Task: give the experimental result for Ta3VS6 (P6322, Z = 2, single crystal, single-crystal X-ray diffraction).
Answer: cell volume V 346.6 Å³, or 17.33 Å³ per atom

Task: give the experimental result for TlReO4 (I41/a, Z = 4, 50 K, neutron powder diffraction).
Answer: cell volume V 431 Å³, or 17.96 Å³ per atom